{"formula": "Sr₂Ag₇In₁₂", "sg": "#174", "xc": "r²SCAN", "energy above hull [meV/atom]": 38, "cohesive energy [eV/atom]": 2.70, "states at Fermi level [per eV per atom]": 0.37, "unenhanced Sommerfeld coefficient [mJ/(mol K²)]": 18.3, "density [g/cm³]": 7.66}
{"formula": "Mg₃AuZn₈", "sg": "#160", "xc": "r²SCAN", "energy above hull [meV/atom]": 33, "cohesive energy [eV/atom]": 1.86, "states at Fermi level [per eV per atom]": 0.24, "unenhanced Sommerfeld coefficient [mJ/(mol K²)]": 6.7, "density [g/cm³]": 7.03, "formation energy with spin-orbit coupling [eV/atom]": -0.163}
{"formula": "antiperovskite Mn3PdN", "sg": "Pm-3m", "xc": "r²SCAN", "isochoric heat capacity (50 K) [J/(mol K)]": 25.5, "isochoric heat capacity (100 K) [J/(mol K)]": 63.0, "isochoric heat capacity (200 K) [J/(mol K)]": 95.5, "isochoric heat capacity (298 K) [J/(mol K)]": 108.5, "isochoric heat capacity (600 K) [J/(mol K)]": 120.0, "isochoric heat capacity (1000 K) [J/(mol K)]": 123.0}
{"formula": "Tl₃PrS₃", "sg": "#148", "xc": "r²SCAN+rVV10, harmonic", "ratio of the lowest phonon gap's upper edge to its lower (1 if there is no gap) by r2SCAN": 1.15, "zero-point energy by r2SCAN [meV per atom]": 22.7, "vibrational entropy at 298 K by r2SCAN [J/(mol K)]": 317.8}
{"formula": "FeS", "sg": "#129", "case": "ε_[100] = +1%, uniaxial", "xc": "PBEsol+DMFT", "electronic heat capacity coefficient γ [mJ/(mol K²)]": 3.188, "lab value": "FeS (P4/nmm): Sommerfeld coefficient 3.8 mJ/(mol K²) (from 0.4 to 15 K, from the heat capacity, on crystals)"}
{"formula": "YZrPd₆", "sg": "#123", "xc": "r²SCAN", "energy above hull [meV/atom]": 0.0, "cohesive energy [eV/atom]": 5.18, "states at Fermi level [per eV per atom]": 0.19, "unenhanced Sommerfeld coefficient [mJ/(mol K²)]": 3.52, "density [g/cm³]": 10.27}
{"formula": "Ni4Rh5", "sg": "I4/mmm", "xc": "r²SCAN", "energy above hull [meV/atom]": 35, "cohesive energy [eV/atom]": 5.06, "states at Fermi level [per eV per atom]": 1.00, "unenhanced Sommerfeld coefficient [mJ/(mol K²)]": 21.15, "density [g/cm³]": 10.98}
{"formula": "amorphous Si77La23 oxide", "xc": "r²SCAN+rVV10", "remark": "a learned potential made the glass", "vibrational entropy at 300 K [k_B per atom]": 2.00, "zero-point energy [meV/atom]": 93.6}
{"formula": "Sc₂Zr₃Co₂", "sg": "#12", "xc": "r²SCAN", "energy above hull [meV/atom]": 61, "cohesive energy [eV/atom]": 5.08, "states at Fermi level [per eV per atom]": 0.76, "unenhanced Sommerfeld coefficient [mJ/(mol K²)]": 12.53, "density [g/cm³]": 5.77}
{"formula": "Cu3Au-type MnPt₃", "xc": "r²SCAN", "isochoric heat capacity (50 K) [J/(mol K)]": 35.2, "isochoric heat capacity (100 K) [J/(mol K)]": 71.2, "isochoric heat capacity (200 K) [J/(mol K)]": 91.2, "isochoric heat capacity (298 K) [J/(mol K)]": 95.6, "isochoric heat capacity (600 K) [J/(mol K)]": 98.8, "isochoric heat capacity (1000 K) [J/(mol K)]": 99.2}
{"formula": "amorphous Zn-Sn-O (cation ratio Zn:Sn = 55:45)", "xc": "r²SCAN+rVV10", "remark": "a learned potential made the glass", "vibrational entropy at 300 K [k_B per atom]": 2.60, "zero-point energy [meV/atom]": 63.2}
{"formula": "LaIr₂AlB", "sg": "#63", "xc": "r²SCAN", "energy above hull [meV/atom]": 80, "cohesive energy [eV/atom]": 6.42, "states at Fermi level [per eV per atom]": 0.51, "unenhanced Sommerfeld coefficient [mJ/(mol K²)]": 6.00, "density [g/cm³]": 10.77, "formation energy with spin-orbit coupling [eV/atom]": -0.824}
{"formula": "Co₅Ir", "sg": "#123", "case": "-1.5% biaxial strain in (001), no Poisson relaxation", "xc": "PBEsol+DMFT", "electronic heat capacity coefficient γ [mJ/(mol K²)]": 59.988}
{"formula": "Co3Pt2NiSi3", "sg": "P3m1", "xc": "PBEsol+DMFT", "electronic heat capacity coefficient γ [mJ/(mol K²)]": 14.130}
{"formula": "La₂Ni₅Pt₅", "sg": "#47", "xc": "r²SCAN", "energy above hull [meV/atom]": 73, "cohesive energy [eV/atom]": 5.55, "states at Fermi level [per eV per atom]": 0.66, "unenhanced Sommerfeld coefficient [mJ/(mol K²)]": 18.6, "density [g/cm³]": 12.9, "formation energy with spin-orbit coupling [eV/atom]": -0.568}
{"formula": "ordered Ga₀.₂₅Al₀.₇₅P₀.₂₅As₀.₇₅", "sg": "#6", "xc": "r²SCAN", "lowest optical phonon at the zone centre (negative if imaginary) [cm⁻¹]": 81.06, "mean linear thermal expansion coefficient at 300 K [10⁻⁶/K]": 4.716, "mean Grüneisen parameter at 300 K": 0.684, "heat capacity at constant pressure at 300 K [J/(mol K)]": 43.92, "entropy at 298.15 K [J/(mol K)]": 52.04}
{"formula": "ScNiB₃", "sg": "#63", "xc": "r²SCAN", "energy above hull [meV/atom]": 64, "cohesive energy [eV/atom]": 6.05, "states at Fermi level [per eV per atom]": 0.19, "unenhanced Sommerfeld coefficient [mJ/(mol K²)]": 2.20, "density [g/cm³]": 4.94}
{"formula": "LiV₄O₁₀", "sg": "#1", "xc": "harmonic phonons (r²SCAN+U, with PBEsol+U's Born charges)", "vibrational entropy at 298 K by r2SCAN+U [J/(mol K)]": 284, "harmonic heat capacity at 298 K by r2SCAN+U [J/(mol K)]": 268, "lowest phonon among the waves that double the cell (negative if imaginary) by r2SCAN+U [cm⁻¹]": 30, "ratio of the lowest phonon gap's upper edge to its lower (1 if there is no gap) by r2SCAN+U": 1.03, "highest phonon at Γ without the LO shift by r2SCAN+U [cm⁻¹]": 1047, "most imaginary phonon (negative, or 0 if there is none) by r2SCAN+U [cm⁻¹]": 0}
{"formula": "BaCuBi2", "sg": "P4/nmm", "xc": "r²SCAN+rVV10", "energy above hull [meV/atom]": 110, "cohesive energy [eV/atom]": 3.37, "states at Fermi level [per eV per atom]": 0.51, "unenhanced Sommerfeld coefficient [mJ/(mol K²)]": 4.76, "density [g/cm³]": 8.47, "formation energy with spin-orbit coupling [eV/atom]": -0.523}
{"formula": "Ti₂Nb₆Pt", "sg": "#12", "xc": "r²SCAN", "energy above hull [meV/atom]": 77, "cohesive energy [eV/atom]": 6.17, "states at Fermi level [per eV per atom]": 1.09, "unenhanced Sommerfeld coefficient [mJ/(mol K²)]": 23.13, "density [g/cm³]": 9.06, "formation energy with spin-orbit coupling [eV/atom]": -0.215}
{"formula": "CaYPd₄Ga₂", "sg": "#187", "xc": "r²SCAN", "energy above hull [meV/atom]": 34, "cohesive energy [eV/atom]": 4.37, "states at Fermi level [per eV per atom]": 0.48, "unenhanced Sommerfeld coefficient [mJ/(mol K²)]": 9.04, "density [g/cm³]": 7.61}
{"formula": "CaP₂S₆", "sg": "#15", "xc": "r²SCAN", "vibrational entropy (50 K) [J/(mol K)]": 29.7, "vibrational entropy (100 K) [J/(mol K)]": 82.8, "vibrational entropy (200 K) [J/(mol K)]": 177.3, "vibrational entropy (298 K) [J/(mol K)]": 249.3, "vibrational entropy (600 K) [J/(mol K)]": 392.4, "vibrational entropy (1000 K) [J/(mol K)]": 504.0}
{"formula": "Ga2ZrI6", "sg": "R-3", "xc": "r²SCAN+rVV10", "vibrational entropy (50 K) [J/(mol K)]": 109.8, "vibrational entropy (100 K) [J/(mol K)]": 228.6, "vibrational entropy (200 K) [J/(mol K)]": 372.6, "vibrational entropy (298 K) [J/(mol K)]": 459.9, "vibrational entropy (600 K) [J/(mol K)]": 615.6, "vibrational entropy (1000 K) [J/(mol K)]": 729.9}
{"formula": "Cu₁₁Sb₃ alloyed with Au at 11 of 22 Cu positions and Zn at 2 of 6 Sb positions", "xc": "r²SCAN", "remark": "it fails the test of stability", "volume change on forming from the elements [%]": -4.25, "heat of formation [eV/atom]": 0.00962, "energy above competing phases [eV/atom]": 0.086}
{"formula": "LaNiSn2", "sg": "Cmcm", "case": "-0.8% biaxial strain in the (001) plane", "xc": "PBEsol+DMFT", "electronic heat capacity coefficient γ [mJ/(mol K²)]": 5.112}
{"formula": "HfCu6Zn5", "sg": "Cmmm", "xc": "r²SCAN", "energy above hull [meV/atom]": 65, "cohesive energy [eV/atom]": 3.18, "states at Fermi level [per eV per atom]": 0.25, "unenhanced Sommerfeld coefficient [mJ/(mol K²)]": 7.1, "density [g/cm³]": 9.29, "formation energy with spin-orbit coupling [eV/atom]": -0.086}
{"formula": "YMgRh₂", "sg": "#123", "xc": "r²SCAN", "energy above hull [meV/atom]": 22, "cohesive energy [eV/atom]": 4.86, "states at Fermi level [per eV per atom]": 0.34, "unenhanced Sommerfeld coefficient [mJ/(mol K²)]": 3.24, "density [g/cm³]": 7.64}
{"formula": "Hf₆TaSn", "sg": "#200", "xc": "r²SCAN", "energy above hull [meV/atom]": 89, "cohesive energy [eV/atom]": 6.23, "states at Fermi level [per eV per atom]": 1.18, "unenhanced Sommerfeld coefficient [mJ/(mol K²)]": 22.24, "density [g/cm³]": 13.23, "formation energy with spin-orbit coupling [eV/atom]": -0.058}
{"formula": "Ba₂Mg₄CoPt", "sg": "#38", "case": "ordering with Amm2 symmetry, 67% of pairs unlike", "xc": "PBEsol+DMFT", "electronic heat capacity coefficient γ [mJ/(mol K²)]": 22.256}
{"formula": "La5Cu4As4O4Cl2", "sg": "I4/mmm", "xc": "r²SCAN", "energy above hull [meV/atom]": 0.0, "cohesive energy [eV/atom]": 5.34, "states at Fermi level [per eV per atom]": 0.15, "unenhanced Sommerfeld coefficient [mJ/(mol K²)]": 6.8, "density [g/cm³]": 6.49}
{"formula": "WRu₃Si₂ (101) surface", "sg": "#123", "case": "film thickness 11.0 Å", "xc": "PBEsol+DMFT", "electronic heat capacity coefficient γ [mJ/(mol K²)]": 7.704}
{"formula": "Y₃BiSe₂", "sg": "#164", "xc": "r²SCAN+rVV10", "energy above hull [meV/atom]": 22, "cohesive energy [eV/atom]": 5.22, "states at Fermi level [per eV per atom]": 0.39, "unenhanced Sommerfeld coefficient [mJ/(mol K²)]": 5.46, "density [g/cm³]": 6.75, "formation energy with spin-orbit coupling [eV/atom]": -1.711}